DFT results

formula & symmetry & case & functional & remark & result & experiment \\
\hline
tetragonal AgCd$_2$AlS$_4$ & I$\bar{4}$2m & - & r2SCAN meta-GGA & - & atomic volume 23.3 A^3/atom & - \\
tetragonal HfAg & P4/nmm & - & r2SCAN meta-GGA & - & resistivity at 300 K with current parallel to a 15 μΩ-cm; resistivity parallel to c at 300 K 22 μΩ-cm & - \\
V$_2$AsC MAX phase & - & - & DFT (PBEsol) & - & electronic density of states near the Fermi level (within about 0.2 eV) 0.591 states/eV per atom & - \\
tetragonal GdTiGe & I4/mmm & - & r2SCAN meta-GGA & - & reflectance trough wavelength 430 nm; reflectance at the local minimum of the reflection spectrum 39 % & - \\
monoclinic Ni$_3$(PO$_4$)(P$_2$O$_7$) & P2$_1$/c & - & r2SCAN+U & - & Ni 3d PDOS per atom integrated over occupied states 8.1; barycentre of the filled part of the Ni 3d band referenced to the valence band edge E$_v$ -2.80 eV; P 3p PDOS per atom integrated over occupied states 1.1; barycentre of the filled part of the P 3p band referenced to the valence band edge E$_v$ -5.56 eV; O 2p PDOS per atom integrated over occupied states 5.0; barycentre of the filled part of the O 2p band referenced to the valence band edge E$_v$ -3.43 eV & - \\
cubic CaLa$_7$Mn$_8$O$_{24}$ & Pm$\bar{3}$m & - & r2SCAN+U & - & volume scaling exponent of the magnetic moment 0.27; bulk modulus 188 GPa & - \\
monoclinic strontium monoaluminate & C2 & - & PET-OMat-S (machine-learned potential) & - & atomic volume 14.2 A^3/atom & SrAl2O4 (P21): volume 13.71 Å³/atom (diffraction) \\
YbCu2 & Imma & - & r2SCAN meta-GGA & - & B$_0$ 78 GPa & - \\
hexagonal ruthenium(0001)/tetragonal Cu$_2$HgSiTe$_4$(110) & - & - & r2SCAN+rVV10 & - & shortest nearest-neighbour distance across the interface 2.28 Å; interface dipole barrier 0.406 eV & - \\
tetragonal Na$_{10}$O$_3$Cl$_4$ & I4/mmm & - & r2SCAN meta-GGA & - & atomic volume 18.6 A^3/atom & - \\
PbGeN₆Br₂ & Pm, monoclinic & - & r2SCAN meta-GGA & - & conduction-band effective mass 0.54 m0 & - \\
monoclinic Ag$_4$HgGe$_2$S$_7$ & Cc & (110) slab & r2SCAN+rVV10 & - & E$_{surf}$ 0.43 J/m2 & - \\
BaLaNiTe3 & Cmcm & - & r2SCAN+rVV10 & - & Néel temperature T$_N$ 12 K; molecular-field ordering temperature 31 K; paramagnetic Curie temperature θ$_p$ -10 K; magnon band width 21 meV; speed of the fastest magnons 7.3 km s⁻¹ & - \\
fcc nickel(100)/orthorhombic calcium titanate (010) & - & - & r2SCAN+rVV10 & this method failed a lab check: work of separation & interfacial work of separation 2.07 J/m2 & - \\
tetragonal YMg$_2$Cu$_4$ & I4/mmm & - & r2SCAN meta-GGA & - & B$_0$ 83 GPa & - \\
Y4TiO4Se4 & C2/m & electrons & r2SCAN + SOC & The undoped crystal's own electrons and holes change the coefficient by 10 μV/K or more up to 10¹⁸ per cm³ at 600 K and up to 10¹⁹ at 900 K, and the second set's often at heavier doping and lower temperature too. Those values hang on the gap, and on giving electrons and holes the same relaxation time. r2SCAN usually makes a gap too narrow. HSE06 gives these bands a gap of 1.18 eV & Seebeck coefficient at 900 K and a carrier concentration of 1e+18 cm⁻³ -168 uV/K; Seebeck coefficient at 900 K and a carrier concentration of 1e+19 cm⁻³ -295 uV/K; Seebeck coefficient at 900 K and a carrier concentration of 1e+20 cm⁻³ -248 uV/K; Seebeck coefficient at 900 K and a carrier concentration of 1e+21 cm⁻³ -40 uV/K & - \\
triclinic InV$_3$O$_8$ & P1 & - & r2SCAN+U and HSE06 & - & position of the strongest infrared absorption band 415 cm⁻¹; infrared intensity I$_{IR}$ of the strongest IR-active phonon 2208 km/mol; IR intensity summed over all modes 14381 km/mol; largest ω$_{LO}$ among the polar modes 1025 cm⁻¹ & - \\
MgCu2-type ZrW$_2$ & - & - & r2SCAN+rVV10 & - & E$_{form}$ -0.12 eV/atom & - \\
MgCr2V2S8 & Imm2 & - & r2SCAN meta-GGA & - & average Bader volume per Mg atom 6.1 Å^3; average Bader volume per Cr atom 9.7 Å^3; average Bader volume per V atom 9.1 Å^3; average Bader volume per S atom 25.1 Å^3 & - \\
Cu3TiTe4 & P-43m & spin-orbit: if heavy & Eliashberg theory (on r2SCAN's linear response, with PBEsol's spin-orbit correction) & - & superconducting T$_c$ within the isotropic approximation to Eliashberg theory 1.3 K; anisotropic Eliashberg T$_c$ (r2SCAN, with any spin-orbit correction) 1.6 K; λ$_e$-ph 0.56; logarithmic average phonon frequency ω$_{log}$ in r2SCAN, including any spin-orbit correction 11.1 meV; r2SCAN electronic specific heat coefficient γ, including any spin-orbit correction 30.07 mJ/(mol K²); clean-limit London penetration depth (r2SCAN, with any spin-orbit correction) 122 nm & - \\
rhombohedral silver bismuth diselenide & - & - & r2SCAN shifted to the HSE06 gap & - & n$_o$(589 nm) 6.04; c-axis refractive index at 589 nm 6.08 & - \\
fluorite-type mercuric fluoride (110)/cubic zinc sulfide (110) & - & - & r2SCAN+rVV10 & - & interfacial work of separation 1.37 J/m2; shortest nearest-neighbour distance across the interface 1.93 Å; interface dipole barrier -0.63 eV & - \\
CuAuSn2Se4 & Fmm2 & - & HSE06 hybrid DFT & - & theoretical electronic band gap 0.00 eV & - \\
tetragonal Ca$_4$Sb$_2$Te & I$\bar{4}$2d & T = 600 K & r2SCAN+rVV10 & - & median phonon mean free path for heat conduction 11 nm; median speed of heat-carrying phonons 2.3 km s⁻¹; thermal-conductivity-weighted median phonon lifetime 3.8 ps & - \\